We ran HSE06@PBE on cubic boron phosphide and found that its calculated band gap is 1.97 eV. In experiments on it, the band gap is 2.0 eV (300 K).

We ran r²SCAN on Ti2TaMo2S2 (space group I4/mmm) and found that its calculated band gap is 0.00 eV.

When SrGaGeH (space group P3m1) is calculated with HSE06@PBE, the calculated band gap is 1.01 eV.

When Rb2CuSbCl6 (space group Fm-3m) is calculated with HSEsol, the calculated band gap is 1.57 eV.

We ran HSE on ordered Ga0.75Al0.25S (space group P21/m) and found that its calculated band gap is 2.44 eV.

We ran HSEsol on RbTlBr3 (space group Fm-3m) and found that its calculated band gap is 0.84 eV.

When CdZn2SSe2 (space group I-4m2) is calculated with HSE06@PBE, the calculated band gap is 2.08 eV.

We ran GW (G₀W₀@PBE) on marcasite iron disulfide (space group Pnnm) and found that its calculated band gap is 0.66 eV.

When Fe2ReO6 (space group P42/mnm) is calculated with r²SCAN, the calculated band gap is 0.11 eV.

We ran an optimally tuned hybrid with spin-orbit coupling on BaI2 (space group R3m) and found that its calculated band gap is 5.15 eV.

We ran HSE on 2H-cadmium iodide (space group P-3m1) and found that its calculated band gap is 3.25 eV. As measured, it has a band gap of 3.48 eV (an indirect gap, at 77 K, by optical absorption, on a single crystal).

When LiZn2AlTe4 (space group I-4) is calculated with HSEsol, the calculated band gap is 2.43 eV.

We ran GGA-PBE on lead bromide (space group Cmce) and found that its calculated band gap is 2.67 eV. In experiments on PbBr2 (Pnma), the optical gap is 3.97 eV (8 K, polarized reflectance).

We ran HSE on magnesium hexafluorosilicate (space group P312) and found that its calculated band gap is 10.25 eV.

When SnSb4Te7 (space group P-3m1) is calculated with HSE, the calculated band gap is 0.41 eV.

We ran HSEsol on RbAuTe (space group Pmma) and found that its calculated band gap is 1.46 eV.

When zinc blende ZnS is calculated with LDA, the calculated band gap is 2.06 eV. Experiment gives it a band gap of 3.6 eV (β, 0 K).

We ran r2SCAN+U on Ca2CoO4 (space group Fd-3m) and found that its calculated band gap is 1.81 eV.

When rock salt silver bromide (under an applied pressure of 8 GPa) is calculated with HSE, the calculated band gap is 1.89 eV. Experimentally, AgBr (Fm-3m) at ambient pressure has a band gap of 2.5 eV (powder, UV-vis diffuse reflectance).

When the (110) surface of rock-salt PbTe (space group Fm-3m) (11.5 Å film) is calculated with r²SCAN, the calculated band gap is 0.45 eV. In experiments on bulk PbTe (rock salt, Fm-3m), the band gap is 0.31 eV (300 K).

We ran MS2 on InBN2 (space group P-4m2) and found that its calculated band gap is 0.91 eV.

We ran LAK on ordered Sc0.5Al0.5N (space group R3m) (uniaxial [1-100] strain of +1.6%, laterally clamped) and found that its calculated band gap is 3.62 eV.

We ran HSE06+D3 on HgH2PO4 (space group P21/c) and found that its calculated band gap is 4.74 eV.

When ordered LiSb0.5As0.5 (space group P212121) is calculated with an optimally tuned hybrid with spin-orbit coupling, the calculated band gap is 0.97 eV.